Simulation summary

Within DFT (r2SCAN), cesium scandium molybdate (No. 164) (uniaxial [1-100] strain of +0.5%) is found to have an energy difference ΔE with respect to the unstrained lattice of 0.104 meV/atom and a uniaxial stress (tension positive) of 0.341 GPa.

Within DFT (PBE), MnVF6 (No. 148) is found to have a total magnetic moment per atom of 0.00 μ_B/atom.

Within r2SCAN with independent particles and HSE06's gap, Sr3SnTe4 (No. 139) (gap: HSE06, wavelength: 589, thickness: 500) is found to have a spread in the absorption edge across light polarizations of 1.33 eV, an absorption coefficient at 589 nm of 56.04 per μm, a photovoltaic efficiency limit for an absorber thickness of 500 nm of 33.0 % and a high-frequency dielectric constant ε_∞ in the independent-particle approximation of 9.15.

Within r2SCAN+rVV10, Ca(ClO4)2 (I-4m2) is found to have a mean atomic volume of 13.3 Å³ per atom. In experiments on Ca(ClO4)2 (Pbca), the volume is 13.46 Å³/atom (295 K, diffraction).

Within DFT (r2SCAN), niobium oxytrifluoride (No. 8) is found to have a high-frequency dielectric constant of 3.06.

Within DFT (r2SCAN), Ba4CoRe2O12 (No. 166) (remark: the magnetic order is undecided) is found to have a largest site-resolved magnetic moment of 2.63 μ_B, a saturation magnetization of 0.13 T and an energy of the lowest non-ferromagnetic order relative to the ferromagnetic state of 0.0 meV per magnetic atom. When it is measured, the saturation moment per atom is 0.08421 μB (powder, 1.8 K, SQUID saturation magnetization).

Sn2Sb2Te5 (No. 164) was studied in hybrid DFT (HSE06), where its computed minimum direct energy gap equals 0.44 eV.

Within Boltzmann equation in PBEsol, ThNF (P4/nmm) (temperature: 300) is found to have a mean κ_L at 300 K (BTE, PBEsol) of 7.21 W m-1 K-1.

Na2CoH5 (P4/mmm) was studied in DD-r2SCANH, where its computed bandgap equals 4.40 eV.

zinc silicon nitride (No. 156) was studied in PET-OMAD-S (machine-learned potential), where its mean atomic volume equals 10.5 Å³ per atom.

UIn3 (No. 221) was studied in DFT (r2SCAN), where its bulk modulus B_0 equals 69 GPa.

Ca26CrS27 (I4/mmm) was studied in DFT (r2SCAN) (remark: the magnetic order is undecided), where its largest site-resolved magnetic moment equals 3.60 μ_B and its saturation magnetization equals 0.04 T.

rock-salt NaBr (Fm-3m) (-1% biaxial strain in the (110) plane) was studied in DFT (PBEsol), where its lowest optical phonon frequency at Γ (imaginary shown as negative) equals 136.2 1/cm.

Si: silicon with 1 B and 1 Si added, structure a98b33 was studied in PBEsol, where its relative energy (starting structure = 0) equals -0.22 eV.

PbLaSnF7 (Cm) was studied in DFT (r2SCAN), where its density equals 6.30 g/cc and its decomposition energy ΔE_d (compound minus competing phases) equals 47 meV/atom.

Li3AgCr2O8 (No. 5) was studied in DFT (r2SCAN), where its formation energy from the elements equals -1.87 eV/atom.

Within DFT (PBE), PdBe3 (No. 194) is found to have a total magnetic moment per atom of 0.00 μ_B/atom.

NaPbSb (No. 186) was studied in DFT (r2SCAN), where its density equals 5.98 g/cc, its decomposition energy ΔE_d (compound minus competing phases) equals -20 meV/atom and its cohesive energy E_c equals 2.47 eV/atom.

rubidium hexachloroantimonate(V) (No. 216) was studied in DFT (PBE), where its density equals 2.42 g/cc, its decomposition energy ΔE_d (compound minus competing phases) equals -64 meV/atom and its cohesive energy E_c equals 2.61 eV/atom.

Rb5K2Te3 (No. 139) was studied in r2SCAN+rVV10, where its formation energy from the elements equals -1.05 eV/atom.

Within r2SCAN+rVV10, tin(II) bromide iodide (No. 62) is found to have a mean atomic volume of 34.2 Å³ per atom.

Within HSE06@PBE, the (100) surface of ordered Ge0.5Si0.5O2 (No. 65) (9.2 Å thick layer) is found to have a computed bandgap of 4.23 eV.

Within DFT (r2SCAN), MnPtO2 (No. 12) is found to have a largest site-resolved magnetic moment of 3.23 μ_B, a saturation magnetization of 0.00 T, an abs(P(E_F)) of 0.0 % and an energy of the lowest non-ferromagnetic order relative to the ferromagnetic state of -35.4 meV per magnetic atom.

Within DFT (PBE), wurtzite beryllium oxide is found to have a mean atomic volume of 7.0 Å³ per atom. In experiments on it, the volume is 6.90 Å³/atom (diffraction).